Calculated properties

| Crystal | Symmetry | Case | Functional | Remark | Result | experiment |
|---|---|---|---|---|---|---|
| ZrFeIrAl | F-43m | - | r2SCAN meta-GGA | - | energy above the convex hull 122 meV/atom; atomisation energy per atom 5.91 eV atom⁻¹; D_calc 10.29 g/cm³; formation energy with SOC -0.640 eV atom⁻¹ | - |
| HfRuTe | No. 216 | - | r2SCAN meta-GGA | - | energy above the convex hull 65 meV/atom; atomisation energy per atom 5.70 eV atom⁻¹; D_calc 11.02 g/cm³; formation energy with SOC -0.710 eV atom⁻¹ | - |
| MgHg3Se4 | No. 215 | Ni_Mg defect | r2SCAN+rVV10 with HSE06 band edges | - | E_ZPL (electron capture, initial charge +1) 0.54 eV; E_rel (e⁻ capture at q = +1) 0.23 eV; average phonon energy for electron capture in charge state +1 18 meV; lower bound to the Huang-Rhys S factor for electron capture at a centre in charge state +1 12.9; classical barrier for electron capture by multiphonon emission at a center of charge +1 0.11 eV; PL peak position for radiative electron capture by the +1 charge state 0.31 eV | - |
| MgSnO3 | No. 11 | biaxially strained by +3% in the (001) plane | HSE06+D3(BJ) | - | lowest zone-centre optic mode frequency (negative when imaginary) 93.92 cm^-1 | - |
| Ta3SiC | Cmcm | - | r2SCAN meta-GGA | - | heat of formation -0.68 eV atom⁻¹ | - |
| YMgPdGa | No. 216 | - | r2SCAN meta-GGA | - | ratio of absorption cross-section to particle volume for a small sphere suspended in water at wavelengths of 400 to 700 nm 22 μm²/μm³; ratio of absorption cross-section to particle volume for a small sphere suspended in water at wavelengths of 700 to 1350 nm 5.8 μm²/μm³ | - |
| NaBa3TaO6 | R-3c | interstitial H | HSE06 hybrid DFT | - | (1+/1−) CTL above the VBM 3.36 eV; (1+/1−) CTL below the CBM 1.56 eV | - |
| La3AgSiS7 | No. 173 | Zr_La defect, growth conditions most conducive to defect formation | r2SCAN with HSE06 band edges | further charges may be stable | E_form at the VBM (q = +1) -0.33 eV; E_form at the VBM (q = 0) 1.78 eV; E_form at the VBM (q = -1) 4.88 eV | - |
| Mg3CoPd2In3 | P-62m | - | r2SCAN meta-GGA | - | d ln μ/d ln V of the magnetic moment μ 2.62; bulk modulus B 79.0 GPa | - |
| HfZr2C3 | P-3m1 | - | r2SCAN meta-GGA | - | max. phonon frequency 684 cm^-1; average phonon wavenumber 369 cm^-1; Debye temperature from the mean phonon frequency 708 K; largest gap in the vibrational density of states (VDOS) 96 cm^-1; zero-point energy 68.7 meV/atom; constant-volume specific heat (Cv, 298 K) 0.284 kJ/(kg K) | - |
| RhPd2Sn | No. 123 | - | r2SCAN+rVV10 | - | average DOS within approximately ±0.2 eV of the Fermi level 0.929 states/eV per atom; mean Fermi velocity ⟨v_F⟩ 3.098 10⁵ m/s | - |
| CoV3(PO4)6 | No. 1 | - | r2SCAN+U | - | elastic stiffness constant C45 0.3 GPa; elastic stiffness constant C46 5.2 GPa; elastic stiffness constant C56 5.5 GPa | - |
| Ti6RhSe2 | P-62m | - | r2SCAN meta-GGA | - | N(E_F) 0.59 per eV per atom | - |
| La6NiIr3 | No. 11 | - | r2SCAN meta-GGA | - | mean La Bader volume 26.1 Å^3; mean Ir Bader volume 34.6 Å^3; mean Ni Bader volume 29.4 Å^3 | - |
| TaP | No. 160 | - | r2SCAN meta-GGA | - | V/N 15.9 A^3/atom | - |
| Rb2HfH6 | No. 40 | - | r2SCAN meta-GGA | - | elastic stiffness constant C44 20.6 GPa; elastic stiffness constant C55 7.0 GPa; elastic stiffness constant C66 17.9 GPa | - |
| InGa3Al2Sb6 | No. 25 | - | PET-OMAD-S (machine-learned potential) | without LO-TO splitting | highest-frequency Γ mode without LO–TO splitting 319 cm^-1 | - |
| Eu(OH)2I | P21/m | - | r2SCAN+rVV10 | - | size of the spin moment per europium atom with spin-orbit interaction included 6.14 Bohr magnetons; total m_s (with SOC) 6.23 μB per formula unit | - |
| (01-1)-oriented Cu2WO4 surface | No. 2 | outermost layer half a layer of Cu, subsurface O, from the bulk band edges | r2SCAN meta-GGA | - | conduction band minimum below the vacuum level 4.27 eV | - |
| Sc2ZrRh5Si2 | P4/mbm | - | r2SCAN meta-GGA | - | ε_1 at 633 nm 5.1; Im(ε) at 633 nm 15 | - |
| Sc3Al2N5 | No. 166 | +3% (0001) biaxial strain, out-of-plane dimension fixed | SCAN0 | - | calculated VBM–CBM gap 2.61 eV | - |
| FeCr2O4 | I41/amd | - | r2SCAN+U | - | calculated VBM–CBM gap 1.97 eV | FeCr2O4 (Fddd): band gap 2.5 eV (single crystal, 10 K, optical conductivity onset from reflectivity) |
| SnSSe | No. 9 | - | optB88-vdW | - | V/N 29.2 A^3/atom | - |
| Na2Hg(SO4)2 | No. 15 | - | r2SCAN meta-GGA | - | energy above the convex hull 0.0 meV/atom; atomisation energy per atom 3.99 eV atom⁻¹; D_calc 4.37 g/cm³; formation energy with SOC -1.582 eV atom⁻¹ | - |
| Bi2WO6 | No. 12 | hole transport | HSE06+SOC | - | thermopower at 900 K for a doping level of 1e+18 cm⁻³ 777 μV K⁻¹; thermopower at 900 K for a doping level of 1e+19 cm⁻³ 579 μV K⁻¹; thermopower at 900 K for a doping level of 1e+20 cm⁻³ 380 μV K⁻¹; thermopower at 900 K for a doping level of 1e+21 cm⁻³ 186 μV K⁻¹ | - |
| TlNiTeO6 | No. 102 | - | r2SCAN+U | - | energy above the convex hull 120 meV/atom; D_calc 7.53 g/cm³; formation energy with SOC -0.940 eV atom⁻¹ | - |
| C10H8ClN3O2Zn | No. 2 | - | r2SCAN+rVV10 | - | dE_g/dP -88.4 meV/GPa; calculated slope of E_g versus the natural logarithm of volume 1.29 eV; calculated derivative of the smallest direct gap with respect to ln V 1.31 eV; bulk modulus B 14.6 GPa | - |
| (10-13)-oriented AlSiSe3 surface | No. 162 | outermost layer Se, subsurface Se, half a layer of Si, Se, Al, Se and Se | r2SCAN+rVV10 | - | outward relaxation of surface Se atoms relative to the slab center -0.08 Å | - |
| Ca3PbH2 | No. 63 | - | r2SCAN+SOC | The undoped crystal's own electrons and holes change the coefficient by 10 μV/K or more up to 10¹⁸ per cm³ at 300 K, up to 10¹⁹ at 600 K and up to 10²⁰ at 900 K, and the second set's often at heavier doping and lower temperature too. Those values, of which some even have their sign reversed, hang on the gap, and on giving electrons and holes the same relaxation time. r2SCAN usually makes a gap too narrow. HSE06 gives these bands a gap of 0.26 eV | Seebeck coefficient along c at zero doping and T = 300 K -281 μV K⁻¹; Seebeck coefficient along c at zero doping and T = 600 K -210 μV K⁻¹; Seebeck coefficient along c at zero doping and T = 900 K -183 μV K⁻¹ | - |
| WGaAl4 | No. 182 | - | r2SCAN meta-GGA | - | calculated VBM–CBM gap 0.00 eV | - |
| C4H13N3NiO6V2 | P-1 | - | HSE06 hybrid DFT | - | calculated minimum direct energy gap 2.98 eV | - |
| ilmenite MgTiO3 | - | - | r2SCAN+D3 | - | ε_s 17.5 | static permittivity 17 (ceramic, at 5 GHz) |